Computed values

According to HSE06 hybrid DFT, RbAuCl4 (C2/c, monoclinic) has a calculated smallest direct gap of 3.19 eV, a calculated energy gap including spin-orbit interaction of 3.15 eV and a calculated lowest direct bandgap including spin-orbit interaction of 3.15 eV. Experimentally, it has an optical gap of 2.37 eV (layered ABX4 type, monoclinic, powder absorption spectroscopy).
At the r2SCAN meta-GGA level, HfTeS (C2/m) shows a calculated smallest direct gap of 0.62 eV.
At the G₀W₀@HSE06 level, wurtzite MgTe (geometry from r2SCAN plus rVV10 nonlocal correlation) shows a calculated smallest direct gap of 4.21 eV. In experiments on MgTe (P63mc), the band gap is 3.49 eV (β, wurtzite, direct).
According to r²SCAN0, Cs2ZnGe3Se8 (P212121, orthorhombic) (geometry from r2SCAN plus rVV10 nonlocal correlation) has a calculated smallest direct gap of 3.19 eV. In the lab, it shows a band gap of 2.31 eV (orthorhombic).
At the r²SCAN+rVV10 level, Ba6RhP2Cl3 (C2/m, monoclinic) shows a calculated smallest direct gap of 1.79 eV.
At the HSE06 hybrid DFT level, CaSiN2 (Pbca) shows a calculated smallest direct gap of 4.76 eV. When it is measured, the optical gap is 4.5 eV (at an unstated temperature, by diffuse reflectance).
At the HSE06 hybrid DFT level, K4MnMo3O12 (P-1, triclinic) shows a calculated smallest direct gap of 3.92 eV.
According to HSE06 hybrid DFT, Hf2FePdBi2 (I-42d, tetragonal) has a calculated smallest direct gap of 1.02 eV, a calculated energy gap including spin-orbit interaction of 1.03 eV and a calculated lowest direct bandgap including spin-orbit interaction of 1.07 eV.
According to HSE06 hybrid DFT, LaPmPdSe3 (P21/m, monoclinic) (remark: 4f levels left out) has a calculated smallest direct gap of 0.41 eV.
According to HSE06 hybrid DFT, wurtzite BeTe has a calculated smallest direct gap of 3.51 eV and a calculated energy gap including spin-orbit interaction of 2.60 eV. Measurements on BeTe (F-43m) find a band gap of 2.8 eV. Measurements on BeTe (zinc blende, F-43m) find a smallest direct gap of 4.1 eV (300 K, optical reflection).
According to HSE06 hybrid DFT, Sr3Sc2O5Cl2 (I4/mmm, tetragonal) has a calculated smallest direct gap of 6.07 eV and a calculated energy gap including spin-orbit interaction of 5.78 eV.
According to HSE06 hybrid DFT, defect chalcopyrite HgIn2Se4 has a calculated smallest direct gap of 1.44 eV. When it is measured, the band gap is 1.45 eV.
According to HSE06 hybrid DFT, MnNb2O6 (C2/m, monoclinic) has a calculated smallest direct gap of 3.84 eV.
At the r2SCAN meta-GGA level, Li2Mg3TiO6 (C2/m, monoclinic) shows a calculated smallest direct gap of 3.63 eV.
According to r²SCAN+rVV10, Rb2TlNbS4 (I-4, tetragonal) has a calculated smallest direct gap of 1.99 eV and a calculated energy gap including spin-orbit interaction of 1.71 eV.
According to HSE06 hybrid DFT, SrSiF6 (R-3m, rhombohedral) has a calculated smallest direct gap of 10.20 eV.
According to r²SCAN+rVV10, Ba2SiSe4 (P21/c, monoclinic) has a calculated smallest direct gap of 2.65 eV.
At the r²SCAN+rVV10 level, C18H20N8O2Pd (P-1, triclinic) shows a calculated smallest direct gap of 3.02 eV.
According to HSE06 hybrid DFT, Rh2WO6 (P42/mnm) has a calculated smallest direct gap of 1.35 eV, a calculated energy gap including spin-orbit interaction of 1.21 eV and a calculated lowest direct bandgap including spin-orbit interaction of 1.30 eV.
At the HSE06 hybrid DFT level, Sr2ZnAsP (Cmc21, orthorhombic) shows a calculated smallest direct gap of 1.46 eV and a calculated energy gap including spin-orbit interaction of 1.44 eV.
At the r²SCANh level, Ag2O3 (Fdd2, orthorhombic) shows a calculated smallest direct gap of 1.73 eV, a calculated energy gap including spin-orbit interaction of 1.50 eV, a density of 7.05 g cm⁻³ and an energy relative to competing phases of 163 meV/atom. Experiment gives it a density of 7.084 g/cm³.
At the revPBE level, K3SmGa3B12S12I (P6322, hexagonal) (remark: 4f levels left out) shows a calculated smallest direct gap of 2.49 eV. Experimentally, it has an optical gap of 2.35 eV (diffuse reflectance).
According to HSE06 hybrid DFT, MgZrSe3 (P21/m) has a calculated smallest direct gap of 1.18 eV and a calculated energy gap including spin-orbit interaction of 1.09 eV.
According to HSE06 hybrid DFT, RbFeCl4 (Pnma) has a calculated smallest direct gap of 3.69 eV.